First-principles data

Lu(OH)Se (P21/m) | r²SCAN | distance to the next valence band: 0.47 eV
Al4PAsSb2 (I-4), neutral As vacancy, 40-atom cell, from the pure elements | MACE-MPA-0 (machine-learned potential) | formation energy: 3.08 eV
Er₂(C₂O₄)(HPO₃)₂·4H₂O (P1̄, no. 2) | r²SCAN | bulk over shear modulus: 1.93 | longitudinal sound speed: 4.95 km/s | transverse sound speed: 2.74 km/s | mean sound speed: 3.06 km/s | Debye temperature: 421 K | minimum lattice thermal conductivity: 1.2 W/(m K)
InMnCaCl₅ (C2/c, no. 15) | r2SCAN+U+rVV10 shifted to the HSE06 gap | onset of direct absorption at 1 per μm: 4.63 eV | calculated onset above band gap: 0.19 eV | onset of direct absorption at 10 per μm: 4.85 eV | direct absorption at 589 nm: 0.00 per μm | efficiency of an ideal solar cell 0.5 μm thick by direct absorption: 0.0 %
ilmenite-type TlSbO3 (R-3) | r2SCAN+rVV10 | mean Bader basin volume (Tl): 30.3 Å³ | mean Bader basin volume (Sb): 9.2 Å³ | mean Bader basin volume (O): 15.0 Å³
ZrSi2O6 (C2/c), neutral Zr vacancy | r²SCAN | change of the net moment by a vacancy: 0.00 μB
PbSb₂Te₄ (R3̄m, no. 166) | HSE06+D3 | formation energy: -0.21 eV per atom
Be/GaAs(001) Schottky contact | r²SCAN | interface energy: 1.60 J/m²
LaAu5Ga2 (Immm) | r²SCAN | mean Bader basin volume (La): 22.4 Å³ | mean Bader basin volume (Au): 22.1 Å³ | mean Bader basin volume (Ga): 13.9 Å³
SrSn4Te5 (Immm) | r2SCAN+rVV10 | mean Bader basin volume (Sr): 20.1 Å³ | mean Bader basin volume (Sn): 26.2 Å³ | mean Bader basin volume (Te): 40.9 Å³
HfCu₂TlBr₈ (P1̄, no. 2) | r2SCAN+rVV10 | energy above hull: 46 meV/atom | cohesive energy: 3.39 eV/atom | density: 5.35 g/cm³ | formation energy with spin-orbit coupling: -0.945 eV/atom
NpPb₂NaO₆ (P2₁/c, no. 14) | r²SCAN | formation energy: -2.04 eV per atom
CsSm(CO3)2 (C2/c), Cs vacancy | r2SCAN with HSE06 band edges (remark: further charges may be stable; 4f levels left out) | transition level above valence band (0/-1): 1.51 eV | transition level below conduction band (0/-1): 4.53 eV
GaInZn₄ (F4̄3m, no. 216) | r²SCAN | reflectance (450 nm): 91 % | reflectance (550 nm): 92 % | reflectance (633 nm): 92 % | reflectance (650 nm): 92 %
BaSr2O3 (P-3m1), self-trapped hole | r²SCAN | trapping energy: 0.47 eV | level above valence band: 1.35 eV | distortion energy: 0.88 eV | hopping barrier: 0.15 eV
CuLi₂Sb (F4̄3m, no. 216) | r2SCAN+rVV10 | shear modulus: 41 GPa | Young's modulus: 100 GPa
In₄S₃Se₃ (Pm, no. 6), 2D sheet, 1-layer | r2SCAN+D3(BJ) | cleavage energy: 0.37 J/m²
C38H30N2O2 (P-1) | r2SCAN+rVV10 | calculated least direct gap: 2.18 eV
glassy Sn₀.₅₇In₀.₂Ga₀.₁₄Al₀.₀₉O₁.₇₈₅ | r2SCAN+rVV10 (remark: a learned potential made the glass) | electronic dielectric constant: 4.17 | static dielectric constant: 14.1
RhNbTaTi (P4mm, no. 99), (110) surface plane, 9.0 Å thick | DFT-LDA (remark: doubtful: it includes the strain energy of another functional's geometry) | surface energy: 2.56 J/m²
Ca(111) (Fm3̄m)/BaAgSb(101̄0) (P6₃/mmc) contact | r2SCAN+rVV10 with HSE06 band edges (remark: this method failed a lab check: a barrier's change between two metals on one substrate) | electron barrier: 0.336 eV | hole barrier: 0.0193 eV
lacunar spinel Nb₄GaS₈ | AM05 | calculated band gap: 0.00 eV; vs experiment: band gap 0.13 eV (cubic lacunar spinel, single crystal, 300 K, infrared reflectivity)
InAl2Br8 (C2/m) | r2SCAN+rVV10 | electron effective mass: 5.40 electron masses
CuInO (Cmme, no. 67), at 2.5 GPa | GGA-PBEsol | longest distance from O to its first shell of neighbours: 1.827 Å | change in volume: -8.149 %